Si3N4 (β, hexagonal, P63/m, Z = 2) | measured | cell volume 145.6 Å³, or 10.40 Å³ per atom
Ba2PrCu4O8 (Cmmm, Z = 2, diffraction) | measured | cell volume 413.7 Å³, or 13.79 Å³ per atom
Bi4Ir (R-3m, hexagonal axes, 135 atoms per cell, 293 K, diffraction) | measured | cell volume 4288 Å³, or 31.76 Å³ per atom
NbCoTe2 (Cmce, 32 atoms per cell, diffraction) | measured | cell volume 705.6 Å³, or 22.05 Å³ per atom
Cu3P (high-temperature hexagonal, P-3m1, 8 atoms per cell, modification stable above 550 C) | measured | cell volume 104.2 Å³, or 13.03 Å³ per atom
CdSiO3 (P21/c, Z = 12, 293 K, diffraction) | measured | cell volume 756.9 Å³, or 12.62 Å³ per atom
LiFeP (P4/nmm, Z = 2, powder X-ray diffraction) | measured | cell volume 82.21 Å³, or 13.70 Å³ per atom
BCl3 (P63/m, 8 atoms per cell, diffraction) | measured | cell volume 215.6 Å³, or 26.95 Å³ per atom
C (graphite β, rhombohedral, R-3m, 6 atoms per cell, hexagonal axes) | measured | cell volume 52.78 Å³, or 8.80 Å³ per atom
EuNi5 (CaCu5 type, P6/mmm, 6 atoms per cell) | measured | cell volume 82.82 Å³, or 13.80 Å³ per atom
Cu3AsS4 (Pmn21, 16 atoms per cell, single crystal, 293 K, single-crystal XRD) | measured | cell volume 292.3 Å³, or 18.27 Å³ per atom
Y2AlSi2 (Immm, Z = 2, single crystal, single-crystal X-ray diffraction) | measured | cell volume 201.7 Å³, or 20.17 Å³ per atom
Pd2Ge (Fe2P type, P-62m, 9 atoms per cell) | measured | cell volume 130.6 Å³, or 14.51 Å³ per atom
P2PbO6 (P21/c, Z = 8, diffraction) | measured | cell volume 1001 Å³, or 13.91 Å³ per atom
FeAs2 (Pnnm, Z = 2, diffraction) | measured | cell volume 91.41 Å³, or 15.23 Å³ per atom
Cr2S3 (α (hP20), P-31c, Z = 4) | measured | cell volume 341.9 Å³, or 17.09 Å³ per atom